At the r²SCAN+rVV10 level, C10H10Cl2N2 [#2] shows a splitting of the top two valence bands of 0.01 eV.

According to r²SCAN+rVV10, melt-quenched amorphous lanthanum lutetium oxynitride (Lu/(La+Lu) = 0.5, N/(N+O) = 0.13) (remark: a learned potential made the glass) has a mean Born effective charge of lanthanum of 4.04 e, a mean Born effective charge of lutetium of 3.42 e, a mean Born effective charge of nitrogen of -3.12 e and a mean Born effective charge of oxygen of -2.58 e.

According to DFT-r2SCAN, Sr2CuSn6 [#38] has a small-sphere absorption in water over the 400–700 nm range of 20 μm²/μm³ and a small-sphere absorption in water over the 700–1350 nm range of 3.6 μm²/μm³.

At the HSE06 + spin-orbit coupling level, the junction between AlxGa1−xN (x = 0.25) and In0.25Al0.3125Ga0.4375N grown on GaN(0001) shows a barrier height for electrons going from Al0.25Ga0.75N to In0.25Al0.3125Ga0.4375N of -0.608 eV, a calculated energy gap of Al0.25Ga0.75N of 3.683 eV and a calculated energy gap of In0.25Al0.3125Ga0.4375N of 2.904 eV.

According to DFT-r2SCAN, Tm3Os [#62] has a bulk modulus B of 75 GPa.

At the DFT-r2SCAN level, antifluorite Mg2Ge [Fm-3m] shows a distance to the convex hull of 0.0 meV atom⁻¹, a cohesive energy E_c of 2.79 eV atom⁻¹ and a density of 3.12 g/cm3. Experiment gives it a density of 3.08 g/cm³ (antifluorite).

According to DFT-r2SCAN, YMgPd4Sn2 [#166] (remark: metallic, and in good metals electrons carry most of the heat) has a Pugh's ductility index (B/G) of 3.26, a longitudinal wave velocity of 4.25 km s⁻¹, a sound velocity v_T (shear mode) of 1.98 km s⁻¹, a v_m of 2.23 km s⁻¹, a Debye temperature θ_D of 253 K and a minimum lattice thermal conductivity κ_min of 0.66 W/mK.

According to r²SCAN+rVV10, Pb(001) on Si-ended W5Si3(110) (W5Si3 structure) has an ideal work of separation (W_sep) of 1.14 J m⁻², a work of adhesion W_ad (at most 2γ_metal) of 0.93 J m⁻², a Young contact angle θ_Y of 0 ° and an interfacial separation of 2.08 Å.

At the DFT-HSE06 level, GdBiI6 [C2] shows a calculated bandgap energy of 3.46 eV.

According to r²SCAN+rVV10, La2MgSb2 [P4/mbm] has a spectral reflectance R(λ) at 450 nm of 42 %, a spectral reflectance R(λ) at 550 nm of 43 %, a spectral reflectance R(λ) at 633 nm of 48 % and a spectral reflectance R(λ) at 650 nm of 48 %.

According to DFT-r2SCAN, Ca5Mg4In [#123] has a lightness (L*) of 82, a colour parameter a* of 1, a yellowness (b*) of 2 and a C* value in CIELAB color space of 2.

According to r²SCAN+rVV10, Cs2ThI2Br4 [#139] has a splitting of the top two valence bands of 0.00 eV.

At the r²SCAN+rVV10 level, Cd(XeF2)(BF4)2 [#14] shows an electron affinity E_EA of the free-standing monolayer of 4.60 eV, an out-of-plane distance between a layer's outermost nuclei of 10.97 Å, a bulk interlayer spacing of 9.84 Å and a shortest interlayer contact of 2.71 Å.

According to HSE06 + spin-orbit coupling, Ca4GeP4 [#137] has a relaxation-time-normalized electrical conductivity of the undoped crystal at 600 K of 0.0024 ×10¹⁸ per Ω m s and a relaxation-time-normalized electrical conductivity of the undoped crystal at 900 K of 0.058 ×10¹⁸ per Ω m s.

According to r²SCAN+rVV10, dichromium trisulfide [#166] has a distance to the convex hull of 105 meV atom⁻¹, a cohesive energy E_c of 4.30 eV atom⁻¹ and a density of 3.54 g/cm3. As measured, Cr2S3 (phase not stated) has a cohesive energy of 4.05 eV per atom (heats of formation). As measured, Cr2S3 (rhombohedral, R-3) has a density of 3.92 g/cm³ (theoretical density).

At the DFT-r2SCAN level, K2GeSiB6 [R3m] shows a modulus of rigidity (G) of 83.2 GPa and a Young's modulus E of 194 GPa.

At the DFT-r2SCAN level, Ti6VIr5 [Cmmm] (remark: metallic, and in good metals electrons carry most of the heat) shows a Pugh's ductility index (B/G) of 2.62, a longitudinal wave velocity of 5.33 km s⁻¹, a sound velocity v_T (shear mode) of 2.68 km s⁻¹, a v_m of 3.01 km s⁻¹, a Debye temperature θ_D of 365 K and a minimum lattice thermal conductivity κ_min of 0.99 W/mK.

According to DFT-HSE06, the C–C complex (C_Si–C_i) in diamond cubic silicon [#227] has a (0/−1) thermodynamic transition level above the valence band edge of 1.11 eV and a (0/−1) thermodynamic transition level below the conduction band edge of 0.03 eV.

According to DFT-r2SCAN, V3Co2Rh3 [#47] has a Fermi-level density of states of 0.67 per eV per atom.

According to r²SCAN+rVV10, CuTiSn2Se5 [#36] has a N(E_F) including spin-orbit coupling of 0.21 per eV per atom.

At the DFT-r2SCAN level, a neutral vacant O site (Vac_O) (site 1 of 4) in NaCu2H2Se2O10 [#12] (simulation box of 34 atoms) shows an average outward relaxation of the first-neighbor shell around the defect of -1.122 Å and a displacement d_max of the most displaced host atom of 1.168 Å.

According to HISS, rutile SnO2 [P42/mnm] (+0.8% uniaxial strain along [110]) (remark: without LO-TO splitting) has a highest Γ-point phonon frequency of 808 cm^-1. As measured, unstrained SnO2 (P42/mnm) has a highest zone-centre phonon of 781 cm⁻¹ (Raman).

At the DFT-r2SCAN level, La8CoAu2 [C2/m] shows a density of 7.24 g/cm3.

According to PBE0+SOC, C4H4TlI3N2 [#2] (-0.75% uniaxial strain parallel to [010]) has a calculated E_g (direct) of 3.435 eV.

At the DFT-r2SCAN level, Co2NiPd6 [#69] shows a Fermi-level density of states of 0.80 per eV per atom.

According to DFT-r2SCAN, Sc2CoAl3 [#194] has an average Bader charge of Sc of 1.42 e, an average Bader charge of Co of -2.72 e and an average Bader charge of Al of -0.04 e.

At the DFT-r2SCAN level, Ba5Ga5Ge [#187] shows a plasma frequency of 2.43 eV, a square root of the mean-square Fermi velocity of 4.08 ×10⁵ m/s, an electrical resistivity times electron MFP of 37.3 ×10⁻¹⁶ Ω m², a plasma frequency along the direction where it is lowest of 2.21 eV, a plasma frequency along the direction where it is highest of 2.54 eV and a resistivity scaling figure of merit ρλ for the best axis of 35.9 ×10⁻¹⁶ Ω m².

At the G0W0 with spin-orbit coupling level, lanthanum borate [#167] shows a calculated bandgap energy of 7.10 eV.

According to DFT-r2SCAN, Zr3Ni2Si4 [#12] has a modulus of rigidity (G) of 91.5 GPa, a Young's modulus E of 232 GPa, a ν of 0.27, a density of 6.06 g/cm3, a bulk modulus B of 165 GPa and an A^U of 0.20.

At the DFT-HSE06 level, Lu(CO3)(OH) [#19] shows a calculated bandgap energy of 7.27 eV.

At the r²SCAN+rVV10 level, Ag2CdIBr3 [#1] shows a mean Ag Bader volume of 24.7 Å³, a mean Cd Bader volume of 21.5 Å³, a mean I Bader volume of 43.3 Å³ and a mean Br Bader volume of 35.8 Å³.

According to DFT-r2SCAN, MgAg12Ga3 [P4/mmm] (remark: metallic, and in good metals electrons carry most of the heat) has a Pugh's ductility index (B/G) of 4.37, a longitudinal wave velocity of 3.64 km s⁻¹, a sound velocity v_T (shear mode) of 1.53 km s⁻¹, a v_m of 1.73 km s⁻¹, a Debye temperature θ_D of 200 K and a minimum lattice thermal conductivity κ_min of 0.56 W/mK.